With r2SCAN+rVV10, we obtain for BaMgCdCl6 in P-31c a volume per atom of 27.9 Å³ per atom.
Calculations on GaAlSe3 in Cmc21 with r2SCAN and r2SCAN+rVV10 (remark: signs depend on the cell's orientation) yield a r33^ion of -0.81 pm/V, a r23^ion of 0.67 pm/V, a r42^ion of -0.01 pm/V, a r13^ion of -0.07 pm/V and a r51^ion of -0.13 pm/V.
With rVV10, we obtain for cubic perovskite potassium niobate a K0 of 177 GPa. In experiments on KNbO3 (Amm2), the bulk modulus is 142 GPa (high-pressure X-ray diffraction).
Calculations on Hf3FeRh2 in P4/mmm with r2SCAN yield a shear elastic modulus of 55.3 GPa, a modulus of elasticity of 150 GPa, a Poisson's ratio ν of 0.36, a ρ of 13.2 g/cm3, a bulk modulus (K) of 173 GPa and an elastic anisotropy (universal index) of 0.20.
With r2SCAN+rVV10, we obtain for AgPt2Se3 in P-3m1 a shear elastic modulus of 26 GPa and a modulus of elasticity of 69 GPa.
Calculations on CoFeTi4S8 in P-1 with HSE06 yield a calculated minimum vertical gap between the valence and conduction bands of 0.61 eV.
Calculations on alpha-sodium hexafluoroaluminate with r2SCAN + SOC yield a r²SCAN bandgap including SOC of 7.97 eV.
With r2SCAN+rVV10, we obtain for glassy Zn14.1Ga12.8In9.9Al6O57.2 (remark: a learned potential made the glass) a harmonic lattice specific heat CV at 100 K of 0.208 J/g·K, a harmonic lattice specific heat CV at 150 K of 0.301 J/g·K, a harmonic lattice specific heat CV at 200 K of 0.374 J/g·K, a harmonic lattice specific heat CV at 250 K of 0.429 J/g·K, a harmonic lattice specific heat CV at 300 K of 0.470 J/g·K and a harmonic lattice specific heat CV at 400 K of 0.523 J/g·K.
Calculations on WFe6Si in P4/mmm with r2SCAN yield a self-consistent r2SCAN anisotropy field of 5.6 T, a hardness parameter κ from self-consistent r2SCAN calculations of 1.40, a self-consistent r2SCAN energy-product limit of 404 kJ/m³ and a r2SCAN saturation magnetization μ_0M_s of 1.43 T.
Calculations on ZrTiMnPd in P4mm with HSE06 yield a calculated band gap Eg of 0.00 eV.
Calculations on the rhombohedral LaAlO3(10-14)/BiAlO3(11-20) interface with r2SCAN+rVV10 yield a shortest distance across the interface of 1.87 angstrom.
With r2SCAN, we obtain for Ba2Pt3 in Cmce a density of states at the Fermi level of 0.26 per eV per atom.
With r2SCAN, we obtain for Ac4PdO7 in C2/m a mean Bader atomic volume of palladium of 18.0 Å^3, a mean Bader atomic volume of actinium of 21.4 Å^3 and a mean Bader atomic volume of oxygen of 14.4 Å^3.
With r2SCAN+rVV10, we obtain for RbK2TaTe4 in I-42m a hole effective mass mh* in the (001) plane of 0.89 m_e and an effective mass of holes in the c direction of 0.85 m_e.
With r2SCAN+U, we obtain for V2(SO4)3 in C2/c (at 300 K) a median speed of heat-carrying phonons of 3.3 km/s.
With PET-OMat-S (machine-learned potential), we obtain for Hf2TiMoN2 in Amm2 (remark: without LO-TO splitting) a highest-frequency Γ mode without LO–TO splitting of 601 cm-1.
Calculations on TlYGeS4 in P21/m with r2SCAN+rVV10 shifted to the HSE06 gap yield a real part of the refractive index for E ∥ b at 589 nm of 2.55, a real part of the refractive index at 589 nm with the electric field 34° off the a axis of 2.56 and an index of refraction at 589 nm for light polarized 16° from the c-axis of 2.66.
With r2SCAN+rVV10, we obtain for the HfRu(110)/PbSe(100) interface a shortest distance across the interface of 2.51 angstrom.
Calculations on Pr3Au3Sb4 in I-43d with r2SCAN+rVV10 yield a mean net atomic charge of Pr from Bader analysis of 1.65 e, a mean net atomic charge of Au from Bader analysis of -1.05 e and a mean net atomic charge of Sb from Bader analysis of -0.45 e.
With r2SCAN + SOC, we obtain for Ag5BiF8 in I-4m2 (remark: The holes are so heavy that they may hop rather than move in bands, which the calculation assumes) an intrinsic thermopower at 900 K of -814 uV/K.
With r2SCAN, we obtain for YTi6Ge4 in R-3m (remark: metallic, and in good metals electrons carry most of the heat) a bulk modulus divided by modulus of rigidity of 1.75, a compressional wave velocity of 5.94 km/s, a speed of sound (transverse waves) of 3.38 km/s, a Debye-averaged speed of sound of 3.76 km/s, a Debye temperature θD of 431 K and a minimum lattice thermal conductivity of 1.1 W m-1 K-1.
Calculations on C10H12BrNO3S in P21 with r2SCAN+rVV10 yield a calculated minimum vertical gap between the valence and conduction bands of 3.67 eV.
With r2SCAN+rVV10, we obtain for R-3m Tl2O(0001) on P42/mnm MgF2(100) an interface separation energy of 0.224 J/m², a shortest distance across the interface of 3.22 angstrom and an interface dipole (ID) of -0.294 eV.
With r2SCAN, we obtain for Sc7In in Fm-3m a reflectance at 450 nm of 42 %, a reflectance at 550 nm of 50 %, a reflectance at 633 nm of 60 % and a reflectance at 650 nm of 62 %.
Calculations on Ra2TaMoO6 in Fm-3m with r2SCAN+U yield a mean Bader atomic volume of radium of 23.7 Å^3, a mean Bader atomic volume of tantalum of 9.0 Å^3, a mean Bader atomic volume of molybdenum of 12.2 Å^3 and a mean Bader atomic volume of oxygen of 12.6 Å^3.
With r2SCAN with HSE06 band edges, we obtain for the point defect Sn_Ga in Ga4SnO7 in Pmn21 (Wyckoff site 4b, x = 0.24, y = 0.68, z = 0.02) a zero-phonon line for hole capture in charge state -1 of 2.38 eV, a relaxation energy E_rel (hole capture, initial charge -1) of 1.22 eV, a mean phonon energy of the q → q + 1 hole-capture transition with q = -1 of 40 meV, a classical barrier ΔEb for non-radiative hole capture in the -1 charge state of 0.28 eV, an emission peak energy for radiative hole capture in charge state -1 of 1.16 eV and a FWHM at 300 K of the luminescence from hole capture by a centre of charge -1 of 0.64 eV.
With r2SCAN, we obtain for MnAu6In in C2/m (remark: metallic, and in good metals electrons carry most of the heat) a bulk modulus divided by modulus of rigidity of 6.06, a compressional wave velocity of 3.16 km/s, a speed of sound (transverse waves) of 1.16 km/s, a Debye-averaged speed of sound of 1.32 km/s, a Debye temperature θD of 151 K and a minimum lattice thermal conductivity of 0.45 W m-1 K-1.
With r2SCAN with HSE06 band edges, we obtain for the point defect Mn_Zn in Zn4P6N12S in I-43m a (2+/+) level relative to the valence band maximum of 0.28 eV, a (2+/+) level's depth below the conduction band minimum of 5.55 eV, a (+/0) level relative to the valence band maximum of 0.96 eV, a (+/0) level's depth below the conduction band minimum of 4.87 eV, a (0/−) level relative to the valence band maximum of 5.63 eV and a (0/−) level's depth below the conduction band minimum of 0.20 eV.
With r2SCAN, we obtain for CrSnSe2 in P1 an electron mass 12° off the a-axis of 0.77 m_e, an electron effective mass at 15° from the b axis of 1.6 m_e and an electron m* at 15° relative to the a–b plane normal of 4.3 m_e.
Calculations on CsUCl5 in C2/c with r2SCAN+U yield an E_hull of 37 meV atom⁻¹ and a ρ of 3.71 g/cm3.
Calculations on K2CuIrH6 in P-3m1 with PBEsol+SOC yield an electron effective mass of 0.73 m_e.
With r2SCAN, we obtain for Ba3NSe in Cmcm an E_form of -1.16 eV atom⁻¹.